Calculated properties

crystal & symmetry & case & expt. & theory & remark & result \\
\hline
Mg2SiO4 & Cmc21 & - & Mg2SiO4 (forsterite, Pnma): shear modulus = 81 GPa, Poisson's ratio = 0.247 (polycrystal, 298 K, nonporous synthetic aggregate), bulk modulus = 129.5 GPa; Mg2SiO4 (olivine, Pnma): density = 3.22 g/cm³; Mg2SiO4 (orthorhombic, Pnma): Young's modulus = 201 GPa (polycrystal, 293 K, isotropic average from single-crystal data) & r2SCAN meta-GGA & - & shear elastic modulus 103 GPa; Young's modulus of elasticity 261 GPa; Poisson's ratio σ 0.27; volumetric mass density 3.85 g/cc; incompressibility K 190 GPa; A^U 1.7 \\
AuIrTi$_{4}$ & P4/mmm & - & - & DFT (PBEsol) & - & lowest optical phonon frequency at Γ (imaginary shown as negative) 69.51 1/cm \\
ordered InSe$_{0.5}$S$_{0.5}$ & - & freestanding sheet, bilayer, 0° twist, S at the hollow site & - & rev-vdW-DF2 & - & adhesion energy between the two layers 0.247 J/m² \\
Al$_{3}$NiCo$_{2}$Zr$_{3}$ & P-62m & - & - & r2SCAN meta-GGA & - & ρλ along the worst axis 37.3 ×10⁻¹⁶ Ω m² \\
BaNa$_{4}$Cl$_{6}$ & Cmcm & T = 300 K & - & r2SCAN+rVV10 & - & κ$_{L}$,a 1.7 W/mK; LTC along the b-axis 0.95 W/mK; LTC along the c-axis 1.0 W/mK \\
AgH4WNTe4 & I-4 & - & - & rev-vdW-DF2 & - & E$_{f}$ -0.07 eV atom⁻¹ \\
RhCa$_{2}$Ge & Amm2 & - & - & r2SCAN meta-GGA & - & E$_{f}$ -0.64 eV atom⁻¹ \\
Pd$_{4}$Co$_{3}$SrO$_{12}$ & Im-3 & - & - & HSE06 hybrid DFT & - & size of the largest magnetic moment inside any cobalt atomic sphere 2.24 μ_B \\
RhMo$_{11}$Si$_{24}$ & P1 & - & - & r2SCANh & - & net spin moment 0.02 μ_B/atom \\
NpSbBr$_{6}$ & C2 & - & - & r2SCAN+rVV10 shifted to the HSE06 gap & - & refractive index n (λ → ∞) 2.05; ε$_{∞}$ 4.19; n(589 nm) 2.13; birefringence in the long-wavelength limit 0.076; birefringence at a wavelength of 589 nm 0.091; Abbe coefficient 18 \\
NiSbS & Pmn2$_{1}$ & - & - & r2SCAN meta-GGA & - & S 3p orbital occupancy per atom 4.6; occupied S 3p band center relative to the Fermi level -4.50 eV \\
Ca$_{2}$N & R-3m & - & volume = 24.02 Å³/atom (298 K, diffraction) & DFT (PBEsol) & - & volume 23.2 A^3/atom \\
Rb8As2Te & Immm & - & - & r2SCAN+rVV10 shifted to the HSE06 gap & - & calculated absorption threshold measured from the band-gap energy 0.33 eV; direct absorption onset at α = 10 μm⁻¹ 2.09 eV; absorption coefficient at 589 nm from direct transitions 11 per μm; ideal solar cell efficiency for a 0.5 μm thick absorber with direct absorption only 21.4 % \\
AlNb$_{0.5}$Ta$_{0.5}$O$_{4}$ & C2/m & randomly mixed alloy & - & r2SCAN meta-GGA & - & enthalpy of mixing 0.3 meV atom⁻¹; regular-solution coefficient of the mixing energy 0.007 eV per shared site; volumetric mass density 5.37 g/cc; relative volume deviation from Vegard's law 0.0 % \\
Tl$_{2}$RaPo$_{2}$ & R-3m & - & - & r2SCAN+rVV10 & - & electron effective mass m* 0.33 m_0 \\
skutterudite IrSb$_{3}$ & - & - & - & HSE06 + SOC & - & intrinsic carrier density at 600 K 1e+16 per cm³; intrinsic carrier density at 900 K 2.9e+17 per cm³ \\
Hg$_{2}$CdMgTe$_{4}$ & Pm & - & - & DFT-LDA & - & E$_{f}$ -0.33 eV atom⁻¹ \\
WBaC$_{2}$ & I4/mmm & - & - & r2SCAN+rVV10 & - & volume 19.8 A^3/atom \\
Au$_{3}$Sb$_{2}$Te$_{2}$ & P-1 & - & - & r2SCAN+rVV10 & metallic, and in good metals electrons carry most of the heat & B/G 3.16; P-wave velocity V$_{P}$ 2.44 km/s; transverse elastic wave velocity v$_{t}$ 1.15 km/s; average sound velocity 1.29 km/s; Θ$_{D}$ 129 K; amorphous limit of the lattice thermal conductivity 0.29 W/mK \\
Zn$_{4}$Pt$_{2}$Ba & P4$_{2}$/mnm & - & - & r2SCAN meta-GGA & - & avg. Bader vol. (Ba) 23.1 Å³; avg. Bader vol. (Pt) 24.5 Å³; avg. Bader vol. (Zn) 14.3 Å³ \\
SnHgCs$_{2}$Cl$_{6}$ & Fm-3m & - & - & r2SCAN+rVV10 & - & shortest Hg–Cl bond length 2.66 angstrom; shortest Sn–Cl bond length 2.73 angstrom; shortest Cs–Cl bond length 3.81 angstrom \\
TiGeMoO6 & P-31c & - & - & r2SCAN+U & - & volume 10.4 A^3/atom \\
HfSc$_{3}$As$_{4}$ & Pm-3m & - & - & r2SCAN meta-GGA & - & volume 20.2 A^3/atom \\
MnLa$_{3}$Si$_{2}$ & Pnma & - & - & r2SCAN meta-GGA & - & Si 3p orbital occupancy per atom 3.1; occupied Si 3p band center relative to the Fermi level -1.87 eV \\